Computed values

DFT-r2SCAN gives KNOF2 in Pnma a vibrational free energy (50 K) of 60 meV/atom, a vibrational free energy (100 K) of 57 meV/atom, a vibrational free energy (200 K) of 40 meV/atom, a vibrational free energy (298 K) of 13 meV/atom, a vibrational free energy (600 K) of -107 meV/atom and a vibrational free energy (1000 K) of -321 meV/atom. MACE-MPA-0 (machine-learned potential) predicts that a neutral Ca-on-Mg antisite defect (Ca_Mg) (12-fold site) in Cu6Mg6Ca in P6/mmm (39-atom cell, from the pure elements) has a formation energy of 1.2 eV. DFT-r2SCAN gives interstitial Ru diffusion in SnO2 in P4_2/mnm (rutile, charge state +2) (remark: At the highest saddle the closed shell isn't the lowest electronic state; If the spin changes on the way, to 2 unpaired electrons, the barrier in r2SCAN could be as low as 1.88 eV) a migration barrier (in all three dimensions) of 2.59 eV. EAM (force field) gives Ni2PdCu5 in I4/mmm an elastic constant C44 of 71.17 GPa, a Poisson's ratio (Hill average) of 0.324, a longitudinal speed of sound in a polycrystal of 4.487 km/s, a transverse speed of sound in a polycrystal of 2.288 km/s and an elastic Debye temperature of 333.2 K. DFT-PBEsol gives AlNiMoNb in F-43m a density of states within about 0.2 eV of the Fermi level of 0.621 states/eV per atom, a mean Fermi velocity of 2.449 10⁵ m/s, a shear modulus (Hill average) of 62.48 GPa, a Young's modulus (Hill average) of 169.1 GPa, an elastic constant C11 of 267.4 GPa and an elastic constant C12 of 153.4 GPa. DFT-r2SCAN gives AgCO3 in C2/c (at 300 K) a lattice thermal conductivity of 3.6 W/(m K), an isotopically pure lattice thermal conductivity of 3.6 W/(m K) and an isochoric heat capacity of 2.32 MJ/(m³ K). G₀W₀@r²SCAN predicts that TaKO3 in Pm-3m (on the r2SCAN structure) has a calculated least direct gap of 4.60 eV. Experimentally, TaKO3 (Pm-3m) has a smallest direct gap of 4.15 eV (295 K, spectroscopic ellipsometry). DFT-PBEsol gives Sr2AlAu in Amm2 a volume of 31 Å³/atom.